Simulation summary

At the r2SCAN+rVV10 level, Li2ZnGeSe4 (I-4) shows a calculated band gap E_g of 2.26 eV. Experiment gives Li2ZnGeSe4 (Pc) a band gap of 2.5 eV (powder, diffuse reflectance).
According to r2SCAN, Ca2Mg3Cu (R-3m) has a density of 2.389 g/cm³, a mean nearest-neighbor separation of 3.123 Å, a lattice constant a of 6.020 Å, a c lattice constant of 14.39 Å and an avg. NN distance at the Cu site (6 neighbors) of 2.962 Å.